Calculated properties

crystal  symmetry  case  theory  remark  result  expt.
Pm-3m TiTc (100)/Pnma BiF$_{3}$ (010) interface  -  -  r²SCAN+rVV10  this method failed a lab check: work of separation  work of separation 2.61 J/m²  -
Hf4Zr2VSb2  Amm2  -  OFR2  -  formation energy -0.4 eV per atom  -
rubidium palladium selenide Rb$_{2}$Pd$_{3}$Se$_{4}$  Fddd, no. 70  O$_{Se}$, in the growth that favours it most  r²SCAN+rVV10 with HSE06 band edges  -  formation energy with Fermi level in mid gap 0.94 eV  -
lithium rhenium oxide LiReO$_{4}$  I4$_{1}$cd, no. 110  -  PBEsol  -  bulk modulus 26 GPa  -
Sn2AsP  Amm2  -  r2SCAN  -  states at the Fermi level per eV per atom of its element (Sn 5s) 0.12; states at the Fermi level per eV per atom of its element (Sn 5p) 0.18; states at the Fermi level per eV per atom of its element (As 4s) 0.030; states at the Fermi level per eV per atom of its element (As 4p) 0.17; states at the Fermi level per eV per atom of its element (P 3p) 0.21  -
La1 N2 Pa1 Te1  I4mm, no. 107  -  r2SCAN  -  rms displacement at 298 K (La, c) 0.074 Å; rms displacement at 298 K (La, perpendicular to c) 0.070 Å; rms displacement at 298 K (Pa, c) 0.074 Å; rms displacement at 298 K (Pa, perpendicular to c) 0.063 Å; rms displacement at 298 K (N, c) 0.092 Å; rms displacement at 298 K (N, perpendicular to c) 0.073 Å  -
Ga2CrO5  C2/c  -  r²SCAN+U  -  density 5.75 g/cm³; energy above competing phases 65 meV/atom  -
Ruddlesden-Popper Ca$_{3}$Ti$_{2}$O$_{7}$  -  -  r2SCAN  -  distance to the next valence band 0.00 eV  -
cesium barium chromium chloride CsBaCrCl$_{6}$  P312, no. 149  -  r²SCAN+U+rVV10  -  formation energy -2.0 eV per atom  -
As1 Ge2 Hg2 P3  C2, no. 5  V$_{As}$, in the growth that favours it most  r²SCAN with HSE06 band edges  -  formation energy with Fermi level in mid gap 1.39 eV  -
barium strontium bismuth oxide Ba$_{3}$SrBiO$_{6}$  R-3, no. 148  (11-20) facet, Ba$_{2}$O termination above O  r2SCAN  -  outer atoms move out from slab middle (O) -0.18 Å; outer atoms move out from slab middle (Ba) -0.23 Å  -
BaI2  Fm-3m  -  r2SCAN  -  volume 48 Å³ per atom  BaI2 (Pnma): volume 42.18 Å³/atom (diffraction)
P6/mmm HfB$_{2}$ (11-20) contact on Pca2$_{1}$ HfO$_{2}$ (100)  -  -  r²SCAN+rVV10 with HSE06 band edges  this method failed a lab check: a barrier's change between two metals on one substrate  electron barrier 2.15 eV; hole barrier 3.89 eV  -
lithium magnesium cadmium antimonide Li$_{2}$MgCdSb$_{2}$  P-4m2, no. 115  on the lattice of Li2MgCdBi2  MACE-MPA-0+D3(BJ) (machine-learned potential)  -  elastic constant C44 13.22 GPa; Poisson's ratio (Hill average) 0.322; longitudinal speed of sound in a polycrystal 3.231 km/s; transverse speed of sound in a polycrystal 1.657 km/s; elastic Debye temperature 188.3 K  -
zinc-blende AlP  -  -1% biaxial strain in the (110) plane  GFN1-xTB (tight binding)  -  volume 21 Å³ per atom  -
intermetallic La$_{2}$Cu$_{2}$Mg  Immm, no. 71  on the lattice of La2Cu2Zn  r2SCAN  -  theoretical band gap 0.0 eV  -
intermetallic LaAu$_{4}$Ga$_{3}$  P4/mmm, no. 123  -  HISS  -  volume 20 Å³ per atom  -
intermetallic Sc$_{3}$NbRu$_{4}$  I4/mmm, no. 139  -  r2SCAN  metallic, and in good metals electrons carry most of the heat  bulk over shear modulus 2.11; longitudinal sound speed 5.98 km/s; transverse sound speed 3.22 km/s; mean sound speed 3.60 km/s; Debye temperature 424 K; minimum lattice thermal conductivity 1.1 W/(m K)  -
P6$_{3}$mc MoN (10-10)/Im-3m W (110) interface, fit 2  -  -  r²SCAN+rVV10  -  work of separation 4.88 J/m²; shortest distance across 1.97 Å; contact potential -0.327 eV  -
BaNiAs2  Fmm2  -  HSE06  -  theoretical band gap 0.0 eV  -
BaCu2Zn  R-3m  -  r2SCAN  -  formation energy -0.1 eV per atom  -
gadolinium dysprosium copper oxide GdDyCu$_{2}$O$_{4}$  P-3m1, no. 164  -  r2SCAN  -  electron density of states mass 1.9 m_e; effective density of conduction states at 300 K 6.8e+19 per cm³; distance to the next conduction band of its spin 0.00 eV; hole mass 4.3 m_e; hole density of states mass 14 m_e; effective density of valence states at 300 K 1.3e+21 per cm³  -
Bi1 K2 Mg2 Sb1  P4mm, no. 99  -  BLYP  -  formation energy -0.6 eV per atom  -
scandium tungsten silicide Sc$_{2}$W$_{4}$Si$_{5}$  Ibam, no. 72  -  r2SCAN  -  states at Fermi level with spin-orbit coupling 0.42 per eV per atom; cohesive energy with spin-orbit coupling 6.09 eV/atom  -